DFT results

At the r2SCAN+rVV10 level, melt-quenched amorphous Si0.4Al0.38B0.22O1.3N0.27 (remark: a learned potential made the glass) shows a compressional wave velocity of 6.82 km s⁻¹ and a shear wave velocity of 3.81 km s⁻¹.
According to revTPSS, cubic Laves phase ZrZn2 has a P-wave velocity of 5.30 km s⁻¹, a shear wave velocity of 3.04 km s⁻¹ and a θ_Debye of 397 K. In the lab, ZrZn2 (Fd-3m) shows a Debye temperature of 340 K (single crystal, calorimetric, T^3 term of the specific heat below 7 K).
At the revPBE level, titanium aluminum carbide 312 MAX phase shows a P-wave velocity of 8.75 km s⁻¹, a shear wave velocity of 5.47 km s⁻¹ and a θ_Debye of 762 K. Experimentally, it has a longitudinal speed of sound of 8.88 km/s (polycrystal, ultrasonic pulse-echo), a transverse speed of sound of 5440 m/s (312 MAX phase) and a Debye temperature of 765 K (312 MAX phase, calorimetric).
At the r2SCAN+rVV10 level, half-Heusler titanium nickel tin in No. 216 shows a P-wave velocity of 5.79 km s⁻¹, a shear wave velocity of 3.27 km s⁻¹ and a θ_Debye of 421 K. In the lab, it shows a Debye temperature of 417 K (calorimetric, low-temperature specific heat).
According to vdW-DF-cx, C15 HfZn2 has a P-wave velocity of 4.41 km s⁻¹, a shear wave velocity of 2.44 km s⁻¹ and a θ_Debye of 322 K. In the lab, HfZn2 (Fd-3m) shows a Debye temperature of 289 K (cubic Laves, MgCu2 type, calorimetric, low-temperature heat capacity).
According to r2SCAN+rVV10, amorphous Si72B28 oxide (remark: a learned potential made the glass; the cells have voids) has a compressional wave velocity of 5.31 km s⁻¹ and a shear wave velocity of 3.16 km s⁻¹.
According to r2SCAN+rVV10, melt-quenched amorphous B2O3-doped SiO2 (19 mol% B2O3) (remark: a learned potential made the glass) has a compressional wave velocity of 5.25 km s⁻¹ and a shear wave velocity of 3.13 km s⁻¹.